Rh2IrPt4Cu2 [I4/mmm, No. 139]
functional: r2SCAN+rVV10
solar absorptance of a flat surface: 21 %
quasi-static Q_LSPR (−ε1/ε2) at 633 nm: 0.96
633 nm reflectivity: 77 %
T_vis (daylight, 10 nm thick film): 16 %
difference in reflectivity between polarization directions at a wavelength of 633 nm: 6 points
avg. imaginary dielectric constant from band-to-band transitions (800–2500 nm): 83.5

Hg2AsBr [Pmma, No. 51]
functional: HSE06+D3
net spin moment: 0.00 μB per atom

Rb2CaCl4 [I4/mmm, No. 139]
functional: r2SCAN+rVV10
density: 2.56 g/cm^3
decomposition energy ΔEd (compound minus competing phases): 24 meV/atom
atomisation energy per atom: 3.81 eV atom⁻¹

Li3CuS2 [R-3c, No. 167]
functional: HSE06
computed min. direct gap: 3.90 eV

MgHg2F4 [I4mm, No. 107]
functional: HSE06
computed energy band gap: 2.62 eV

AuCuIn2 [P-3m1, No. 164]
functional: PBEsol
ΔHf: -0.12 eV atom⁻¹

InP (indium monophosphide)
functional: PET-OMAD-S (machine-learned potential)
HV (empirical estimate): 4.776 GPa
longitudinal acoustic velocity (polycrystalline average): 4.709 km s⁻¹
vt (polycrystal): 2.577 km s⁻¹
θD^el: 291.0 K
measured: Knoop hardness = 535 kgf/mm² (zincblende, 300 K), longitudinal speed of sound = 5.13 km/s (zincblende, 300 K), transverse speed of sound = 3.1 km/s (zincblende, 300 K), Debye temperature = 321 K (zincblende, 300 K)

KBiZrS4 [Pmma]
functional: r2SCAN+rVV10
density: 3.88 g/cm^3
decomposition energy ΔEd (compound minus competing phases): 7 meV/atom
atomisation energy per atom: 4.41 eV atom⁻¹

w-BN [P63mc]
functional: PBE+D3
volume per atom: 5.9 Å3/atom
measured: BN (F-43m): volume = 5.91 Å³/atom (diffraction)

Na2Mg2TeO6 [C2221, No. 20]
functional: r2SCAN
net spin moment: 0.00 μB per atom

RuB [P-6m2]
functional: r2SCAN, from the optical spectrum
ωp,intra: 5.98 eV

ScCoC2 [P4/nmm, No. 129]
functional: r2SCAN
r.m.s. velocity on the Fermi surface: 5.16 10⁵ m/s

LiBe2Zn2P3 [R-3m, No. 166]
functional: r2SCAN
ΔHf: -0.40 eV atom⁻¹

Ti3N [P-31m, No. 162]
functional: r2SCAN
density: 4.70 g/cm^3
decomposition energy ΔEd (compound minus competing phases): 37 meV/atom
Fermi-level density of states: 0.43 per eV per atom

Sr3Pb5TeBr14 [Pm, No. 6]
functional: HSE06+D3
ΔHf: -1.46 eV atom⁻¹

WC-type molybdenum monocarbide, at 5 GPa
functional: r2SCAN
resistivity ρ at 300 K: 8.0 μΩ·cm
measured: MoC (hexagonal) at ambient pressure: resistivity = 50 μΩ cm

YPaS2 [R-3m, No. 166]
functional: r2SCAN
volume per atom: 21.0 Å3/atom

Cs2KCuF6 [Fm-3m, No. 225]
functional: PBE
ΔHf: -2.31 eV atom⁻¹

LiMoAsO6 [R3, No. 146]
functional: r2SCAN
net spin moment: 0.00 μB per atom

Hf2N2Po [P63/mmc]
functional: PBEsol
net spin moment: 0.00 μB per atom

Sr2HgP2 [I4/mmm, No. 139]
functional: r2SCAN+rVV10
density: 4.75 g/cm^3
decomposition energy ΔEd (compound minus competing phases): 46 meV/atom
atomisation energy per atom: 3.31 eV atom⁻¹

Li5Sb [P6/mmm, No. 191]
functional: r2SCAN
resistivity ρ at 300 K: 22.5 μΩ·cm

Re3Tc [P63/mmc]
functional: LDA
TD-DFT reflectivity R at λ = 58.4 nm: 47.5 %
TD-DFT reflectivity R at λ = 30.4 nm: 0.29 %
attenuation length at a wavelength of 58.4 nm from time-dependent DFT: 3.8 nm
attenuation length at a wavelength of 30.4 nm from time-dependent DFT: 22.8 nm

zinc-blende cadmium(II) sulfide [F-43m, No. 216], at 2 GPa
functional: PET-OMAD-S (machine-learned potential)
volume per atom: 24.0 Å3/atom
measured: CdS (F-43m) at ambient pressure: volume = 24.81 Å³/atom (diffraction)